DFT results

When Rb3Na2TlBi2 in #156 is calculated with r2SCAN+rVV10, the mean atomic volume is 39.8 Å³/atom.

We ran r2SCAN meta-GGA on MgF2 in Cmce and found that its mean atomic volume is 11.9 Å³/atom. When MgF2 (P42/mnm) is measured, the volume is 10.87 Å³/atom (diffraction).

We ran HSEsol+SOC on Hf2Pd3Ag in #99 (ε_[001] = -0.5%, uniaxial) and found that its mean atomic volume is 16.7 Å³/atom.

When ErMo6Se8 in R-3 is calculated with r2SCAN meta-GGA, the mean atomic volume is 20.4 Å³/atom.

We ran r2SCAN meta-GGA on VWPt2 in #65 and found that its mean atomic volume is 14.8 Å³/atom.

When Ag2Al in #225 is calculated with BLYP, the mean atomic volume is 21.2 Å³/atom.

When Sr6Pt2Au in P-31m is calculated with PET-MAD-S 1.6 (machine-learned potential), the mean atomic volume is 39.2 Å³/atom.

When Rb3InPu3S8 in #166 is calculated with r2SCAN+rVV10, the mean atomic volume is 29.0 Å³/atom.

When dicalcium nitride (Ca2N) in #166 is calculated with rev-vdW-DF2, the mean atomic volume is 23.3 Å³/atom. Experiment gives it a volume of 24.02 Å³/atom (298 K, diffraction).

When ReSTe in #8 is calculated with r2SCAN+rVV10, the mean atomic volume is 21.6 Å³/atom. Measurements on ReSTe (F-43m) find a volume of 21.11 Å³/atom (296 K, diffraction).

When Ti3NbMn in #12 is calculated with r2SCAN meta-GGA, the mean atomic volume is 16.3 Å³/atom.

When Ti6BAs2 in P-62m is calculated with DFT-LDA, the mean atomic volume is 14.0 Å³/atom.

We ran PET-OMat-S (machine-learned potential) on Rb2CaThSe4 in #10 and found that its mean atomic volume is 33.2 Å³/atom.

We ran r2SCAN meta-GGA on MnInCrSe3 in #63 and found that its mean atomic volume is 21.8 Å³/atom.

When SiCl2F3I in #64 (pressurized to 1 GPa) is calculated with r2SCAN+D4+SOC, the mean atomic volume is 21.0 Å³/atom.

When ICl3 in P-1 (at 4 GPa) is calculated with r2SCAN+D4, the mean atomic volume is 25.0 Å³/atom. In the lab, ICl3 (P-1) at ambient pressure shows a volume of 29.24 Å³/atom (123 K, diffraction).

We ran r2SCAN+rVV10 on aluminum antimonate (AlSbO4) in #30 and found that its mean atomic volume is 10.0 Å³/atom.

We ran GGA-PBEsol on MnH12TeO9 in R3 (at 3 GPa) and found that its mean atomic volume is 8.3 Å³/atom.

We ran r2SCAN meta-GGA on SrAu3Al2 in Cmcm and found that its mean atomic volume is 21.0 Å³/atom.

When YbMgNi4 in #216 is calculated with r2SCAN meta-GGA, the mean atomic volume is 13.7 Å³/atom.

When Tl2HgNpCl8 in #10 is calculated with r2SCAN+rVV10, the mean atomic volume is 32.2 Å³/atom.

We ran r2SCAN+U on BaMnFeF7 in #15 and found that its mean atomic volume is 13.5 Å³/atom. When BaMnFeF7 (C2/c) is measured, the volume is 13.60 Å³/atom (295 K, diffraction).

When Sr2Au3Zn5 in #72 is calculated with r2SCAN meta-GGA, the mean atomic volume is 20.9 Å³/atom.

When rock salt mercuric oxide in #225 (pressurized to 12 GPa) is calculated with GGA-PBEsol, the mean atomic volume is 13.2 Å³/atom. As measured, HgO (Imm2) at ambient pressure has a volume of 16.13 Å³/atom (diffraction).

We ran r2SCAN meta-GGA on LaPdO3 in #167 and found that its mean atomic volume is 12.8 Å³/atom. Experimentally, LaPdO3 (Pnma) has a volume of 12.86 Å³/atom (diffraction).

We ran r2SCAN+rVV10 on Ba3SnAs3 in #62 and found that its mean atomic volume is 33.6 Å³/atom.

We ran r2SCAN meta-GGA on Zr6C5N in #12 and found that its mean atomic volume is 12.9 Å³/atom.

When Sc3Co4Si4 in #71 is calculated with GGA-PBEsol, the mean atomic volume is 13.7 Å³/atom.

We ran DFT-LDA on TaNbS4 in #160 and found that its mean atomic volume is 17.6 Å³/atom.

When PdSnSe in #29 is calculated with r2SCAN meta-GGA, the mean atomic volume is 21.1 Å³/atom.

When Mg5In4 in #139 is calculated with r2SCAN meta-GGA, the mean atomic volume is 23.1 Å³/atom.

When MnSc2Se4 in #12 is calculated with r2SCAN meta-GGA, the mean atomic volume is 23.1 Å³/atom.